Formula & Space group & Case & measured & Functional & Remark & Result \\
\hline
CaScTaIr$_2$ & No. 119 & - & - & DFT-r2SCAN & - & interband imaginary permittivity ε″ at 3 eV 11; interband imaginary permittivity ε″ at 5 eV 12 \\
CuCrS$_2$ & No. 160 & - & CuCrS2 (R3m): band gap 0.83 eV (nanostructure, UV-vis-NIR absorption) & DFT-HSE06 & - & calculated E$_g$ 1.54 eV \\
K$_3$SnGe$_2$Br$_9$ & No. 164 & - & - & r²SCAN+rVV10 shifted to the HSE06 gap & - & long-wavelength refractive index 2.62; high-frequency dielectric constant 6.87; n at 589 nm 2.88; Δn(λ → ∞) 0.028; refractive-index anisotropy at 589 nm 0.070; optical absorption edge at 1 μm⁻¹ (direct transitions only) 0.79 eV \\
Nb2B & R3m & - & - & HISS & - & calculated E$_g$ 0.00 eV \\
Y2Cr2O7 & I41/a & - & - & r²SCAN+U & - & valence-band hole effective mass within the ab plane 2.6 mₑ; effective mass of holes in the c direction 7.0 mₑ \\
SrCoGa3 & P63/mmc & - & - & DFT-r2SCAN & - & ħω_p 1.33 eV; root-mean-square Fermi velocity 2.50 ×10⁵ m/s; ρλ 84.1 ×10⁻¹⁶ Ω m²; minimum plasma frequency 1.28 eV; max. plasma freq. 1.41 eV; ρ × λ (best axis) 61.8 ×10⁻¹⁶ Ω m² \\
α-Ti & P63/mmc & +1% uniaxial strain along [0001] & unstrained Ti (P63/mmc): volume 17.66 Å³/atom (diffraction) & PET-MAD-S 1.6 (machine-learned potential) & - & average volume per atom 17.5 Å3/atom \\
SnSbF5 & Pbcm & 119Sn Mössbauer spectrum & - & r²SCAN+rVV10 & - & Sn isomer shift relative to CaSnO$_3$ or SnO$_2$ 3.94 mm/s; Sn quadrupole splitting 1.40 mm/s; V$_{zz}$ at the Sn nucleus -16.9 ×10²¹ V/m²; asymmetry parameter of the electric field gradient at Sn 0.07 \\
V$_8$Pd & No. 139 & - & - & DFT-r2SCAN & - & calculated E$_g$ 0.00 eV \\
Ge & - & Mo substitutional (Mo$_\text{Ge}$), at the defect's most favorable μ limit & - & r²SCAN with HSE06 band edges & further charges may be stable & E$_{form}$ (E$_F$ at midgap) 3.00 eV \\
Ba$_2$CaGa$_3$Sn$_4$ & No. 115 & - & - & DFT-r2SCAN & - & ħω_p 3.74 eV; root-mean-square Fermi velocity 5.82 ×10⁵ m/s; ρλ 22.7 ×10⁻¹⁶ Ω m²; minimum plasma frequency 3.42 eV; max. plasma freq. 3.89 eV; ρ × λ (best axis) 21.6 ×10⁻¹⁶ Ω m² \\
Ca7Pt2Au2 & Imm2 & - & - & DFT-r2SCAN & - & interband imaginary permittivity ε″ at 0.5 eV 49; interband imaginary permittivity ε″ at 0.75 eV 35; interband imaginary permittivity ε″ at 1 eV 30; interband imaginary permittivity ε″ at 1.25 eV 27; interband imaginary permittivity ε″ at 1.5 eV 25; interband imaginary permittivity ε″ at 2 eV 10 \\
FeO & P42/mmc & - & FeO (R-3m): volume 10.07 Å³/atom (8 K, diffraction) & r²SCAN+U & - & average volume per atom 12.3 Å3/atom \\
Tl2Pb2Te3 & C2/m & - & - & r²SCAN shifted to the HSE06 gap with spin–orbit coupling & - & calculated blueshift of the absorption onset from the bandgap 0.39 eV; optical absorption edge at 10 μm⁻¹ (direct transitions only) 1.21 eV; α$_{direct}$ at λ = 589 nm 62 per μm; maximum theoretical PV efficiency for a 0.5-micrometer-thick absorber (direct absorption only) 9.4 % \\
LiCm$_5$S$_8$ & No. 82 & - & - & DFT-r2SCAN & - & effective mass of electrons 0.80 mₑ \\
NH$_4$WCl$_6$ & No. 15 & - & - & r²SCAN+U+rVV10 & - & Curie–Weiss temperature -0.78 K \\
Ga$_2$V$_3$O$_8$ & No. 15 & - & - & r²SCAN+U & the magnetic order is undecided & magnetic moment per atom 0.08 Bohr magnetons per atom \\
barite (BaSO$_4$) & - & vacancy on the O sublattice (V$_\text{O}$), Wyckoff position 8d at (0.08, 0.03, 0.81), chemical potential limit that minimizes the defect formation energy & - & r²SCAN with HSE06 band edges & - & defect formation energy of the +2 charge state for E$_F$ at the valence band edge -3.67 eV; defect formation energy of the 0 charge state for E$_F$ at the valence band edge 0.66 eV \\
NiPt$_5$P & No. 123 & - & - & DFT-r2SCAN & - & average volume per atom 14.8 Å3/atom \\
Li$_8$AuIn$_2$ & No. 166 & - & - & DFT-r2SCAN & - & D(E$_F$) 0.30 per eV per atom \\
half-Heusler HfCoSb & F-43m & - & Young's modulus 192 GPa (half-Heusler, polycrystal, PEM) & RPBE & - & shear modulus (isotropic average) 78.6 GPa; polycrystalline Young's modulus E 197 GPa; isotropic Poisson's ratio 0.252; elastic modulus C$_{11}$ 257 GPa; elastic modulus C$_{12}$ 69.8 GPa; elastic modulus C$_{13}$ 69.8 GPa \\
YScMg & Cmcm & - & - & DFT-r2SCAN & - & absorption cross section per particle volume (C$_{abs}$/V) for a small sphere immersed in water, 400 to 700 nm 21 μm²/μm³; absorption cross section per particle volume (C$_{abs}$/V) for a small sphere immersed in water, 700 to 1350 nm 5.9 μm²/μm³ \\
Y$_2$CoAu & No. 123 & - & - & r²SCAN with spin–orbit coupling & - & Co orbital moment for magnetization along the c axis 0.063 μB; local orbital moment on Y for spin quantisation along the a axis -0.001 μB; local orbital moment on Co for spin quantisation along the a axis 0.077 μB \\
SrNiUS$_4$ & No. 11 & - & - & DFT-r2SCAN & - & Ni 3d PDOS per atom integrated over occupied states 8.7; centroid of the occupied Ni 3d PDOS (E$_F$ = 0) -2.02 eV; U 6d PDOS per atom integrated over occupied states 2.5; U 5f PDOS per atom integrated over occupied states 2.9; centroid of the occupied U 5f PDOS (E$_F$ = 0) -0.86 eV; S 3p PDOS per atom integrated over occupied states 4.7 \\
K3NpCl7 & Cm & - & - & r²SCAN+rVV10 & - & n-type DOS effective mass 21 mₑ; 300 K effective density of conduction-band states N$_C$ 2.4e+21 per cm³; energy separation to the next conduction band of the same spin 0.00 eV; energy separation to the opposite-spin conduction band minimum 0.75 eV; density of states effective mass of holes 17 mₑ; valence band effective density of states N$_v$ at room temperature 1.7e+21 per cm³ \\
Co$_{61}$Fe$_{23}$P$_{16}$ metallic glass & - & - & - & DFT-r2SCAN & a learned potential made the glass; this method failed its lab check & vibrational thermal conductivity κ$_{vib}$ (300 K) 0.91 W/mK \\
Fe3Al2Si3O12 & Cc & - & - & r²SCAN+U and HSE06 & signs depend on the cell's orientation & piezoelectric charge coefficient d11 0.4 pC/N; piezoelectric charge coefficient d12 -0.3 pC/N; piezoelectric charge coefficient d13 0.3 pC/N; piezoelectric charge coefficient d15 1.2 pC/N; piezoelectric charge coefficient d24 0.0 pC/N; piezoelectric charge coefficient d26 0.2 pC/N \\
Zr$_7$Co$_2$Se$_2$ & No. 44 & - & - & DFT-r2SCAN & - & ħω_p 2.15 eV; root-mean-square Fermi velocity 1.97 ×10⁵ m/s; ρλ 23.3 ×10⁻¹⁶ Ω m²; minimum plasma frequency 1.29 eV; max. plasma freq. 3.21 eV; ρ × λ (best axis) 11.7 ×10⁻¹⁶ Ω m² \\
TiFe$_2$Ga & No. 123 & - & - & DFT-PBEsol & - & formation energy from the elements -0.37 eV/atom \\
CsSnS$_3$ & No. 2 & gap: G0W0, wavelength: 450, height: 90 & - & r²SCAN with the gap of G0W0@r²SCAN, with independent particles & - & n$_{max}$ at 450 nm 2.29 \\
YFe$_2$B$_2$ & No. 139 & (103) facet, top layer Fe, then B & - & DFT-r2SCAN & - & azimuthally averaged tensile surface stress 1.1 N/m \\
LaNb$_3$O$_6$ & No. 193 & - & - & DFT-r2SCAN & - & calculated E$_g$ 1.61 eV \\